Calculated properties

sulvanite copper niobium sulfide by r²SCAN → lowest q = 0 optical phonon frequency ν_opt (minus sign if imaginary) 87.37 cm-1, average κL at 300 K 4.397 W/(m·K), direction-averaged lattice contribution to the thermal conductivity at 300 K with every element isotopically pure 4.431 W/(m·K); vs experiment: thermal conductivity = 2.71 W/(m K) (polycrystal, 323 K, laser flash)
Zn2PSe4 in I-42m by SevenNet-l3i5 (machine-learned potential) → lowest q = 0 optical phonon frequency ν_opt (minus sign if imaginary) 39.06 cm-1
lanthanum cobalt oxide (LaCoO3) in Imma, no. 74, with the lattice vectors of LaAlO3 by PET-OMat-S (machine-learned potential) → lowest q = 0 optical phonon frequency ν_opt (minus sign if imaginary) 74.37 cm-1
Pb3STe3Zn in Amm2, no. 38 by GGA-PBEsol → lowest q = 0 optical phonon frequency ν_opt (minus sign if imaginary) 30.02 cm-1
Al2B2GaN5 in Cm, no. 8, +3.6% shear, axes [001] and [010] by PET-MAD-S 1.6 (machine-learned potential) → lowest q = 0 optical phonon frequency ν_opt (minus sign if imaginary) 180.0 cm-1
Ba2CoCu2O2Se2 in I4/mmm, no. 139 by r²SCAN (remark: doubtful: the run may have ended in a false, metastable or unconverged electronic or spin state) → lowest q = 0 optical phonon frequency ν_opt (minus sign if imaginary) 32.53 cm-1
Cs2FrO4Ta in I-42m, no. 121 by r²SCAN → lowest q = 0 optical phonon frequency ν_opt (minus sign if imaginary) -41.58 cm-1
Ge3N8SiSn2 in R3m, no. 160, -1.5% [0001] uniaxial strain by r²SCAN → lowest q = 0 optical phonon frequency ν_opt (minus sign if imaginary) 120.6 cm-1, average κL at 300 K 16.00 W/(m·K), lattice thermal conductivity perpendicular to the c axis at 300 K 14.88 W/(m·K), κL along the c axis at 300 K 18.24 W/(m·K), direction-averaged lattice contribution to the thermal conductivity at 300 K with every element isotopically pure 16.52 W/(m·K)
zirconium monogermanide (ZrGe) in Cmcm, no. 63, -3% isotropic strain within the (001) plane by r²SCAN → lowest q = 0 optical phonon frequency ν_opt (minus sign if imaginary) 101.9 cm-1
BiCaF8Sb in Cm, no. 8 by PET-MAD-S 1.6+D3(BJ) (machine-learned potential) → lowest q = 0 optical phonon frequency ν_opt (minus sign if imaginary) 26.15 cm-1
NbRu2Ti in P4/mmm, no. 123, +1.2% shear, axes [100] and [001] by r²SCAN → lowest q = 0 optical phonon frequency ν_opt (minus sign if imaginary) 113.0 cm-1
BiO10TaV2 in Amm2, no. 38, with the lattice vectors of TaNbV2O10 by r²SCAN → lowest q = 0 optical phonon frequency ν_opt (minus sign if imaginary) -59.46 cm-1, mean electronic dielectric constant ε∞ 5.335, orientationally averaged refractive index in the long-wavelength limit 2.310
TiRu2RhAl2 in Cmmm, +2.4% uniaxial strain along [010] by MACE-MPA-0 (machine-learned potential) → lowest q = 0 optical phonon frequency ν_opt (minus sign if imaginary) 130.4 cm-1
RuAl2 in I4/mmm, -0.75% uniaxial strain along [110] by MACE-MPA-0 (machine-learned potential) → lowest q = 0 optical phonon frequency ν_opt (minus sign if imaginary) 230.5 cm-1
tantalum digermanide (TaGe2) in Fddd, no. 70 by GGA-PBEsol → lowest q = 0 optical phonon frequency ν_opt (minus sign if imaginary) 95.18 cm-1
C2N2Se3 in Pnma, no. 62 by LDA → lowest q = 0 optical phonon frequency ν_opt (minus sign if imaginary) 34.09 cm-1